Computed values

compound  space group  case  method  result  experimental value
tetragonal TiHfC2  P4/mmm  -  GGA-PBEsol  E_form -0.90 eV per atom  -
trigonal Al3CuCo  P3m1  -  GGA-PBEsol  compression modulus 134 GPa  -
fluorite-type NiSi2  -  at 2 gigapascals  PET-OMAD-S (machine-learned potential)  lowest zone-center optical phonon frequency (negative if imaginary) 322.0 cm-1  -
EuGe2-type CaSi2  P-3m1  -  r²SCAN  phonon resistivity ρ_ph perpendicular to c at T = 300 K 20.75 μΩ cm; 300 K lattice-scattering resistivity along c 33.19 μΩ cm; λ_e-ph 0.198; electron mean free path at 300 K 19.43 nm  CaSi2 (6-layer polytype, R-3m): resistivity = 63 μΩ cm (single crystal, 295 K)